| compound | symmetry | theory | remark | result | observed |
|---|---|---|---|---|---|
| Rb2GdTbS4 | P-3m1 | r²SCAN+rVV10 | 4f levels left out | calculated least direct gap 2.66 eV | - |
| BiGaTeO6 | P312 | HSE06 | - | calculated least direct gap 3.75 eV; calculated band gap with spin-orbit coupling 2.98 eV; calculated least direct gap with spin-orbit coupling 3.01 eV | band gap 3.49 eV (298 K, UV-vis diffuse reflectance) |
| KCrP2Se2S5 | C2 | HSE06 | - | calculated least direct gap 2.76 eV | - |
| Y2HgOsO8 | Cmmm | HSE06 | - | calculated least direct gap 1.50 eV; calculated band gap with spin-orbit coupling 1.20 eV; calculated least direct gap with spin-orbit coupling 1.35 eV | - |
| ordered Ba0.8Sr0.2O | No. 87 | HSE06 | - | calculated least direct gap 3.49 eV; calculated band gap with spin-orbit coupling 3.46 eV | - |
| Al5Cr2V5O18 | No. 2 | r²SCANh | - | calculated least direct gap 1.91 eV; density 4.65 g/cm³; energy above competing phases 24 meV/atom | - |
| FePaF6 | No. 71 | HSE06 | - | calculated least direct gap 3.62 eV | - |
| CH3NdO7S | No. 76 | HSE06 | 4f levels left out | calculated least direct gap 6.45 eV | - |
| Na2Sn2O3 | I213 | HSE06 | - | calculated least direct gap 0.65 eV | - |
| Ca3Se2S | No. 71 | r²SCAN+rVV10 | - | calculated least direct gap 3.16 eV | - |
| Mg3WO6 | No. 14 | GW (G0W0 from r²SCAN) | - | calculated least direct gap 5.35 eV; quasiparticle weight at valence top 0.76; quasiparticle weight at conduction bottom 0.80; calculated band gap with spin-orbit coupling 5.28 eV; calculated least direct gap with spin-orbit coupling 5.28 eV | - |
| LaB7C3N4 | No. 176 | HSE06 | - | calculated least direct gap 1.90 eV; calculated band gap with spin-orbit coupling 1.90 eV | - |